Computed values

Formula  Symmetry  Theory  Result  lab value
HfTi6Sn4  R-3m  DFT (PBEsol)  elastic constant C33 266.3 GPa; elastic constant C44 34.17 GPa; Poisson's ratio (Hill average) 0.340; longitudinal speed of sound in a polycrystal 4.820 km/s; transverse speed of sound in a polycrystal 2.374 km/s; elastic Debye temperature 299.4 K  -
gamma-tin nitride  -  BEEF-vdW  elastic constant C33 234 GPa; elastic constant C44 123 GPa; elastic constant C66 123 GPa  -
cubic Sr(NO3)2 (strontium nitrate)  Pa-3, cubic  vdW-DF-cx  elastic constant C33 44.4 GPa; elastic constant C44 19.1 GPa; elastic constant C66 19.1 GPa  C44 14.6 GPa (single crystal, 293 K, ultrasonic)
hexagonal YAgAl  P-62m, hexagonal  DFT (PBEsol)  elastic constant C33 111.9 GPa; elastic constant C44 56.26 GPa; Poisson's ratio (Hill average) 0.312; longitudinal speed of sound in a polycrystal 4.768 km/s; transverse speed of sound in a polycrystal 2.490 km/s; elastic Debye temperature 302.3 K  -
C15 NbCr2  -  PBE+D3  elastic constant C33 321 GPa; elastic constant C44 72.3 GPa; elastic constant C66 72.3 GPa  -
hexagonal V2CO  P63/mmc, hexagonal  DFT (PBEsol)  elastic constant C33 455.0 GPa; elastic constant C44 95.06 GPa; Poisson's ratio (Hill average) 0.314; longitudinal speed of sound in a polycrystal 8.429 km/s; transverse speed of sound in a polycrystal 4.389 km/s; elastic Debye temperature 703.8 K  -
half-Heusler ZrCoSb  F-43m, cubic  HSE06 hybrid DFT  elastic constant C33 307 GPa; elastic constant C44 77.1 GPa; elastic constant C66 77.1 GPa  -
hemimorphite (Zn4Si2O7(OH)2·H2O)  -  BLYP  elastic constant C33 115 GPa; elastic constant C44 18.3 GPa; elastic constant C66 24.6 GPa  -
tetragonal TaW6Ru  P4/mmm, tetragonal  DFT (PBEsol)  elastic constant C33 470.3 GPa; elastic constant C44 133.7 GPa; Poisson's ratio (Hill average) 0.315; longitudinal speed of sound in a polycrystal 5.104 km/s; transverse speed of sound in a polycrystal 2.653 km/s; elastic Debye temperature 353.4 K  -
trigonal BaAl2Sn2O8  P-3, trigonal  DFT (PBEsol)  elastic constant C33 101.0 GPa; elastic constant C44 17.54 GPa; Poisson's ratio (Hill average) 0.368; longitudinal speed of sound in a polycrystal 5.018 km/s; transverse speed of sound in a polycrystal 2.292 km/s; elastic Debye temperature 297.7 K  -
tetragonal Hf2TaVCr8  P-4m2, tetragonal  DFT (PBEsol)  elastic constant C33 332.4 GPa; elastic constant C44 90.42 GPa; Poisson's ratio (Hill average) 0.335; longitudinal speed of sound in a polycrystal 5.768 km/s; transverse speed of sound in a polycrystal 2.874 km/s; elastic Debye temperature 402.6 K  -
hexagonal BaNi  P63/mmc, hexagonal  DFT (PBEsol)  elastic constant C33 102.3 GPa; elastic constant C44 11.66 GPa; Poisson's ratio (Hill average) 0.343; longitudinal speed of sound in a polycrystal 3.111 km/s; transverse speed of sound in a polycrystal 1.521 km/s; elastic Debye temperature 172.3 K  -
half-Heusler titanium cobalt antimonide  -  DFT-LDA  elastic constant C33 304 GPa; elastic constant C44 75.7 GPa; elastic constant C66 75.7 GPa  -
Cs2K2BeAs2  R-3m  HISS  elastic constant C33 34.13 GPa; elastic constant C44 1.40 GPa; Poisson's ratio (Hill average) 0.380  -
Mg3Cu2In2  R-3m  r2SCAN meta-GGA  elastic constant C33 80.72 GPa; elastic constant C44 27.01 GPa; Poisson's ratio (Hill average) 0.321; longitudinal speed of sound in a polycrystal 4.190 km/s; transverse speed of sound in a polycrystal 2.151 km/s; elastic Debye temperature 268.6 K  -
fluorite cadmium fluoride  -  HSE06+D3  elastic constant C33 189 GPa; elastic constant C44 22.4 GPa; elastic constant C66 22.4 GPa  C44 22 GPa (fluorite, single crystal, 295 K)
spinel ZnFe2O4  Fd-3m  r2SCAN meta-GGA  elastic constant C33 249 GPa; elastic constant C44 90.3 GPa; elastic constant C66 90.3 GPa  C44 75.9 GPa (single crystal, 0 K, ultrasound velocity)
tetragonal ordered AlP0.25As0.5Sb0.25  P-4m2, tetragonal  DFT (PBEsol)  elastic constant C33 100.9 GPa; elastic constant C44 46.98 GPa; Poisson's ratio (Hill average) 0.275; Vickers hardness (empirical estimate) 5.596 GPa; longitudinal speed of sound in a polycrystal 5.768 km/s; transverse speed of sound in a polycrystal 3.213 km/s  -
Ca2PdCuP2  P-6m2  DFT (PBEsol)  elastic constant C33 105.5 GPa; elastic constant C44 37.80 GPa; Drude plasma energy (mean over directions) 3.946 eV; Drude plasma energy (in the basal plane) 4.826 eV; Drude plasma energy (along c) 0.341 eV; resistivity times mean free path, ρλ (mean over directions) 24.96 10⁻¹⁶ Ω m²  -
rhombohedral Na2Li2BaP2  R-3m, rhombohedral  DFT (PBEsol)  elastic constant C33 60.84 GPa; elastic constant C44 25.03 GPa; Poisson's ratio (Hill average) 0.200; longitudinal speed of sound in a polycrystal 5.051 km/s; transverse speed of sound in a polycrystal 3.095 km/s; elastic Debye temperature 363.9 K  -
tetragonal MgNbPt2  P4/mmm, tetragonal  DFT (PBEsol)  elastic constant C33 245.9 GPa; elastic constant C44 118.9 GPa; Poisson's ratio (Hill average) 0.268; longitudinal speed of sound in a polycrystal 4.760 km/s; transverse speed of sound in a polycrystal 2.678 km/s; elastic Debye temperature 354.9 K  -
bertrandite Be4Si2O7(OH)2  -  rVV10  elastic constant C33 228 GPa; elastic constant C44 90.0 GPa; elastic constant C66 59.9 GPa  -
Hf4Ni3P8  P-4m2  HSE06 hybrid DFT  elastic constant C33 238.7 GPa; elastic constant C44 94.08 GPa; Poisson's ratio (Hill average) 0.285  -
tetragonal Hf4PtPd  P4/mmm, tetragonal  DFT (PBEsol)  elastic constant C33 183.8 GPa; elastic constant C44 86.38 GPa; Drude plasma energy (mean over directions) 4.851 eV; Drude plasma energy (in the basal plane) 5.042 eV; Drude plasma energy (along c) 4.446 eV; resistivity times mean free path, ρλ (mean over directions) 12.48 10⁻¹⁶ Ω m²  -